DFT results

Experimentally, Bi2MoO6 (koechlinite, Pca21) has a density of 8.29 g/cm³ (calculated from X-ray cell). With r²SCAN, we obtain for bismuth molybdenum oxide (Bi₂MoO₆) [Cmce] an energy above the ground-state hull of 59 meV per atom, an E_coh per atom of 4.71 eV atom⁻¹, a ρ_calc of 8.41 g/cm^3 and a ΔEf with SOC of -1.579 eV atom⁻¹. With r2SCAN+rVV10, we obtain for C₈H₆BrN₃S [P2₁/c] an energy above the ground-state hull of 304 meV per atom, an E_coh per atom of 4.93 eV atom⁻¹ and a ρ_calc of 1.94 g/cm^3. With r2SCAN+rVV10 with HSE06 band edges, we obtain for a V_Al center in aluminum bismuth antimonide (Al₂BiSb) [I4̄2d] (remark: further charges may be stable) a number of unpaired electrons in the +1 charge state of 0.00, a number of unpaired electrons in the -1 charge state of 0.00, a number of unpaired electrons in the -2 charge state of 1 and a number of unpaired electrons in the -3 charge state of 0.00. Experimentally, ZnNaF3 (Pnma) has a volume of 11.72 Å³/atom (293 K, diffraction). With r²SCAN, we obtain for perovskite ZnNaF₃ a V/N of 11.6 Å³/atom. Calculations on potassium lead gallium fluoride (KPbGaF₆) [P312] with r²SCAN yield a ΔE(VB1–VB2) of 1.42 eV. With r2SCAN+U, we obtain for CrAmCmHfO₆ [F4̄3m] a Cr local moment of 2.33 μ_B, an Am local moment of -6.41 μ_B and a μCm of 6.65 μ_B. Calculations on NH₄BPO₄F [P2₁3] with r²SCAN (remark: has imaginary modes; without LO-TO splitting) yield a highest Γ-point phonon frequency of 3504 1/cm. With r²SCAN, we obtain for cesium strontium rhodium fluoride (CsSrRhF₆) [Imma] a V/N of 17.8 Å³/atom. With DD-r2SCANH, we obtain for lithium magnesium vanadium oxide (LiMgVO₄) [Cmcm] a bandgap difference (lowest direct − fundamental, DD-r2SCANH) of 0.15 eV. Calculations on K2UAsS5 [Cmc21] with r2SCAN+rVV10 yield an occupation n_3p per K atom of 6.0, a centre of gravity of the occupied K 3p states with respect to the top of the valence band of -13.19 eV, an occupation n_6d per U atom of 2.6, an occupation n_5f per U atom of 2.8, a centre of gravity of the occupied U 5f states with respect to the top of the valence band of -1.08 eV and an occupation n_4s per As atom of 1.9. With r2SCAN+rVV10, we obtain for melt-quenched amorphous Zn₀.₅₇Mg₀.₂Ga₀.₁₄Al₀.₀₉O₁.₁₁₅ (remark: a learned potential made the glass) a high-frequency relative permittivity (ε∞) of 3.61 and a zero-frequency dielectric constant of 12.2. Calculations on Ta₂Nb₃Ru₂ intermetallic [C2/m] with r²SCAN yield a resistivity × MFP, worst axis of 15.0 ×10⁻¹⁶ Ω m². With r²SCAN, we obtain for Fe₇Ni intermetallic [Im3̄m] an optical absorption per unit volume of a small spherical particle in water between 400 and 700 nm of 15 μm²/μm³ and an optical absorption per unit volume of a small spherical particle in water between 700 and 1350 nm of 5.3 μm²/μm³. With r2SCAN+rVV10, we obtain for potassium sodium silver phosphide (KNaAgP) [P2₁/m] a mean Bader basin volume V_Bader of K of 21.2 Å^3, a mean Bader basin volume V_Bader of Na of 11.0 Å^3, a mean Bader basin volume V_Bader of Ag of 27.2 Å^3 and a mean Bader basin volume V_Bader of P of 38.3 Å^3. Calculations on InSiTe₃ [C2/m] with r2SCAN and r2SCAN+rVV10 yield a max. polar LO freq. of 364 1/cm. With r2SCAN+rVV10, we obtain for rubidium potassium zinc arsenide (Rb₂K₂ZnAs₂) [R3̄m] a K quadrupolar coupling magnitude of 0.087 MHz, a maximum potassium nuclear quadrupole resonance (NQR) frequency of 0.044 MHz, a Zn-site Vzz of -15.8 ×10²¹ V/m², an electric field gradient asymmetry η at the zinc nucleus of 0.00, a Zn quadrupolar coupling magnitude of 46.6 MHz and a maximum zinc nuclear quadrupole resonance (NQR) frequency of 14.0 MHz. Calculations on Cs5AsSe4 [P21] with HSE06+D3 yield a magnetic moment of 0.00 μ_B/atom. With r²SCAN, we obtain for 6-MnP₄ (010) (top layer MnP₄, then MnP₂, from the bulk band edges) a surface ionization potential (IP) of 4.98 eV. Calculations on La₂AuIn₈ intermetallic [P4/mmm] with r²SCAN (remark: metallic, and in good metals electrons carry most of the heat) yield a Pugh's ductility index (B/G) of 2.21, a longitudinal speed of sound of 3.41 km/s, a transverse sound velocity of 1.81 km/s, an average speed of sound of 2.03 km/s, a Debye temperature of 203 K and a minimum lattice contribution to the thermal conductivity of 0.44 W/(m K). Calculations on LiScPtIn intermetallic [F4̄3m] with r²SCAN yield an absorptive part of the interband relative permittivity at 0.5 eV of 19, an absorptive part of the interband relative permittivity at 0.75 eV of 5.7, an absorptive part of the interband relative permittivity at 1 eV of 3.1, an absorptive part of the interband relative permittivity at 1.25 eV of 2.2, an absorptive part of the interband relative permittivity at 1.5 eV of 1.1 and an absorptive part of the interband relative permittivity at 2 eV of 9.3. Calculations on interstitial Ni in diamond cubic Si [Fd-3m] with HSE yield a magnetic moment (q = 0) of 0 μ_B. Calculations on NaPuH₂F₆ [P2₁/c] with r2SCAN+U yield an energy above the ground-state hull of 71 meV per atom and a ρ_calc of 4.96 g/cm^3. With DD-RSH-CAM, we obtain for a Li_Zn center in Zn₂YLaAs₂O₂ [P4mm] an E(0/−) - E_VBM of 0.01 eV and an E_CBM - E(0/−) of 1.77 eV. Calculations on SnGeSiO₆ [P312] with r²SCAN yield an enthalpy of formation of -2.17 eV atom⁻¹.